- SrMo₂(PO₄)₃ (space group P1̄, no. 2): r2SCAN+U and HSE06 electronic permittivity 3.15, ionic permittivity 6.36, refractive index 1.77, birefringence 0.080, reflectance below the gap 0.078, electronic polarisability 24.6 Å³ per formula unit
- Ba3LaIrO6 (space group R-3c): HSE06 electronic permittivity 4.42, refractive index 2.10, birefringence 0.140, reflectance below the gap 0.126, electronic polarisability 23.6 Å³ per formula unit
- MgV₄O₁₀ (space group P1̄, no. 2): HSE06 electronic permittivity 4.54, refractive index 2.13, birefringence 0.304, reflectance below the gap 0.130, electronic polarisability 23.5 Å³ per formula unit
- Sc₄Ti₃O₁₂ (space group R3m, no. 160): r²SCAN electronic permittivity 4.72, lowest optical vibration at Γ 83 cm⁻¹, highest vibration at Γ, with the longitudinal shift 888 cm⁻¹, mean frequency of the polar vibrations 192 cm⁻¹
- BaCaMgSbAs (space group Cmc2₁, no. 36): r2SCAN and r2SCAN+rVV10 electronic permittivity 8.52, ionic permittivity 8.06, refractive index 2.92, birefringence 0.070, reflectance below the gap 0.240, electronic polarisability 26.0 Å³ per formula unit
- bismuth oxyselenide (space group C2/c, no. 15): HSE06 electronic permittivity 9.58, refractive index 3.10, birefringence 0.482, reflectance below the gap 0.262, electronic polarisability 17.4 Å³ per formula unit; vs lab value: Bi2O2Se (I4/mmm): electronic permittivity = 13.3 (single crystal, in the basal plane, infrared reflectivity fit)
- Ba₃Hf₂O₇ (space group I4/mmm, no. 139): HSE06 electronic permittivity 3.94, refractive index 1.98, birefringence 0.010, reflectance below the gap 0.109, electronic polarisability 22.4 Å³ per formula unit
- Ba₄TeSeS₂ (space group P2/m, no. 10): HSE06 electronic permittivity 4.68, refractive index 2.16, birefringence 0.009, reflectance below the gap 0.135, electronic polarisability 37.9 Å³ per formula unit